DFT results

| compound | space group | case | functional | remark | result |
|---|---|---|---|---|---|
| brenkite (Ca₂(CO₃)F₂) | - | holes | r²SCAN+SOC | The holes are so heavy that they may hop rather than move in bands, which the calculation assumes | highest power factor over relaxation time (300 K) 3.5 ×10¹⁰ W/(m K² s); highest power factor over relaxation time (600 K) 2.3 ×10¹⁰ W/(m K² s); highest power factor over relaxation time (900 K) 1.7 ×10¹⁰ W/(m K² s) |
| BaGaON | Pca2₁ | - | r2SCAN | - | quadrupole coupling size (Ga) 21.4 MHz; highest NQR line (Ga) 12.2 MHz; field gradient Vzz (O) 3.95 ×10²¹ V/m²; field gradient's asymmetry (O) 0.49; quadrupole coupling size (O) 2.45 MHz; highest NQR line (O) 0.703 MHz |
| CoMn(PO₄)₂ | P2₁/m | calculated at 300 K | r²SCAN+U | - | frequency below which heat is carried (50%) 67 cm-1; frequency below which heat is carried (90%) 163 cm-1 |
| MgIrCuAl | F-43m | Ni substituting for Ir, 1 in 8 | SevenNet-l3i5 (machine-learned potential) | - | substitution energy 0.52 eV |
| CsTlCdBr4 | P21/m | - | r²SCAN+SOC | - | valence spin splitting 0.00 meV; valence spin splitting coefficient α 0.00 eV Å; conduction spin splitting 0.00 meV; conduction spin splitting coefficient α 0.00 eV Å |
| Eu₃Mg₅Ge₅ | Pnma | - | r2SCAN | - | states at the Fermi level per eV per atom of its element (Eu 5d) 0.25; states at the Fermi level per eV per atom of its element (Eu 4f) 0.16; states at the Fermi level per eV per atom of its element (Ge 4s) 0.018; states at the Fermi level per eV per atom of its element (Ge 4p) 0.11 |
| Ni₂Pt₆Zn | P4₂/mnm | - | r2SCAN | - | site moments (Ni) 0.94 μB |
| Ca2GaGe3 | Fmmm | - | r2SCAN | - | wavelength (dip in reflectance) 590 nm; reflectance (dip in reflectance) 42 % |
| K₂MnP₂S₆ | P2₁/c | - | r²SCAN+rVV10 | - | hole mass (at 4° from [10−1]) 2.6 m_e; hole mass (at 17° from [101]) 4.6 m_e; hole mass (along b) 13 m_e |
| ε-NiIn | P6/mmm | (0001) surface, ending in half a plane of In over Ni3In | r2SCAN | - | outer atoms move out from slab middle (In) -0.12 Å |
| Ti₃Mn₂Ge₃ | P6₃/mcm | - | r2SCAN | - | volume 15.2 Å³/atom |
| polar orthorhombic ZrO₂(100)/HfO₂(010) [Pbca] | - | - | r²SCAN+rVV10 with HSE06 band edges | - | valence offset (film less substrate) 0.331 eV; conduction offset (film less substrate) -0.178 eV |
| ternary skutterudite Co₂Sn₃Se₃ | - | - | r2SCAN | - | distance to the next valence band 0.41 eV |
| La2Pd6Ge | C2/m | - | r2SCAN | - | colour CIELAB (L*) 75; colour CIELAB (a*) 3; colour CIELAB (b*) 2; colour CIELAB (C*) 4 |
| Na₂CaGeO₄ | Pmn2₁ | - | a hybrid's calculation of manganese's light (HSE06 ΔSCF on r²SCAN+U's structure, scaled to measurement) | - | energy of Mn²⁺'s emission 2.3 eV |
| Ag₂CuSn | Fm-3m | - | r2SCAN | - | density 9.452 g/cm³; mean distance to the nearest neighbour 2.832 Å; lattice constant a 6.540 Å; mean distance from the Ag site to its 8 nearest neighbours 2.832 Å |